First-principles data

r²SCAN predicts that CaHgO2 (space group R-3m) has a smallest principal value of the conduction-band effective mass tensor of 0.40 m_e, a m*_e along the heaviest axis of 0.96 m_e, an electron DOS mass of 0.88 m_e, an energy of the next band above the CBM at the same k-point, relative to the CBM of 3.84 eV, a minimum energy separation to the next conduction band for states near the CBM of 2.25 eV and a lowest hole effective mass in any crystal direction of 0.90 m_e.
PBE0@PBE gives a two-dimensional crystal of SnSSe (space group P3m1, No. 156) (4L) a theoretical E_g of 2.0 eV. Experimentally, SnSSe (alloy, P-3m1) has a band gap of 1.59 eV (nanostructure, diffuse reflectance).
r²SCAN predicts that CsHfO(AsO4) (space group Pna2_1, No. 33) has a formation enthalpy of -2.5 eV atom⁻¹.
r2SCAN+U gives Li3Cr4F12 (space group R-3, No. 148) a net spin moment of 0.8 μB per atom.
r²SCAN predicts that Li2AgF4 (space group Aea2, No. 41) has a largest local moment of 0.45 Bohr magnetons, a magnetization of 0.00 T and a ferromagnetic stabilization energy relative to the lowest competing magnetic order of -66.6 meV per magnetic atom.
MACE-MPA-0 (machine-learned potential) gives MoRu2Al (space group Fm-3m, No. 225) a Hill shear modulus of 72.44 GPa, an isotropic Young's modulus in the Voigt–Reuss–Hill (VRH) scheme of 199.6 GPa, an elastic constant C11 of 314.7 GPa, an elastic constant C12 of 250.0 GPa, an elastic constant C44 of 123.2 GPa and a Poisson's ratio from the Hill-averaged bulk and shear moduli of 0.378.
r²SCAN predicts that CoIrB2 (space group Pmc2_1, No. 26) has an average volume per atom of 9 Å³ per atom.
HSE06 gives BaMg(OH)4 (space group P4/nmm, No. 129) a theoretical direct band gap of 4.27 eV.
PBE predicts that rutile SnO2 (space group P4_2/mnm, No. 136) (biaxially strained by +3% in the (001) plane) has a lattice parameter a of 4.965 Å, a c of 3.180 Å, a density ρ of 6.385 g cm⁻³, a mean nearest-neighbour (NN) spacing of 2.086 Å, a minimum first-shell coordination distance d_min of O of 2.086 Å and a longest O bond length in the first coordination shell of 2.161 Å. Experimentally, unstrained SnO2 (rutile, P42/mnm) has a = 4.74, c = 3.19 Å and a density of 6.85 g/cm³.
r2SCAN with independent particles and HSE06's gap, at 589 nm gives RbNbB2O6 (space group Pmn2_1, No. 31) a birefringence Δn at 589 nm for a photon energy below the direct gap of 0.031 and a real part of the refractive index at 589 nm (provided the direct gap exceeds the photon energy) of 1.79.
optB88-vdW predicts that Na2Te (space group Fm-3m, No. 225) has a softest optical mode frequency at q = 0 (negative if unstable) of 141.4 cm^-1.
HSE06@PBE gives PbCl2-type BaBr2 a theoretical E_g^dir of 5.347 eV.
PBEsol gives Zr3Ti3PtBi2 (space group P-62m, No. 189) an electrical resistivity due to phonon scattering at 300 K along the least resistive direction of 53.14 uOhm cm, an electrical resistivity anisotropy ratio (max/min) of 3.83, a Ziman resistivity ρ_e-ph at T = 77 K of 19.76 uOhm cm, a temperature coefficient of the phonon-limited resistivity at 300 K of 0.352 % per K, an electron momentum relaxation time at 300 K (Drude model) of 6.2 fs and a plasma frequency (PBEsol) of 2.74 eV.
PBE gives AlB2-type TaB2 (space group P6/mmm, No. 191) an electronic density of states near the Fermi level (within about 0.2 eV) of 0.354 states/eV per atom and a mean magnitude of the group velocity on the Fermi surface of 8.470 10⁵ m/s.
r²SCAN predicts that LiMg2Al (space group Fm-3m, No. 225) has a formation enthalpy of -0.1 eV atom⁻¹.
r2SCAN+U gives Co2Fe3AlO8 (space group R3m, No. 160) a largest local moment of 3.96 Bohr magnetons, a magnetization of 1.20 T and a ferromagnetic stabilization energy relative to the lowest competing magnetic order of -65 meV per magnetic atom. When CoAl0.5Fe1.5O4 (alloy, spinel, Fd-3m) is measured, the ordered moment is 3.81 μB (for Fe, 295 K, octahedral B site, neutron diffraction).
r2SCAN+rVV10 gives LaTaO4 (space group Cmc21) a net spin moment of 0.0 μB per atom.
PBE gives Hf5Au4Al (space group P4/n, No. 85) a density ρ of 14.48 g cm⁻³, an energy relative to competing phases of 48 meV atom⁻¹, a cohesive energy (E_coh) of 5.24 eV atom⁻¹ and a DOS at the Fermi level of 0.33 per eV per atom.
PBE gives double perovskite Ca2FeWO6 a largest local moment of 3.43 Bohr magnetons, a magnetization of 0.39 T, a Fermi-level spin polarization magnitude of 100 % and a ferromagnetic stabilization energy relative to the lowest competing magnetic order of 40 meV per magnetic atom.
revPBE predicts that Rb4SnS4 (space group P-43m, No. 215) has an average volume per atom of 38 Å³ per atom. In experiments on Rb4SnS4 (P-43n), the volume is 33.81 Å³/atom (294 K, diffraction).
r2SCAN+rVV10 predicts that Sc3Hf2Se6 (space group C2/m, No. 12) has a net spin moment of 0.0 μB per atom.
LAK gives B2 HfRu a theoretical E_g of 0.0 eV.
PET-OMat-S (machine-learned potential) predicts that Zr2FeNi3 (space group R-3m) has a softest optical mode frequency at q = 0 (negative if unstable) of 97.33 cm^-1.
r²SCAN gives HoIn3 (space group Pm-3m, No. 221) an average volume per atom of 24 Å³ per atom. When HoIn3 (Pm-3m) is measured, the volume is 23.91 Å³/atom (diffraction).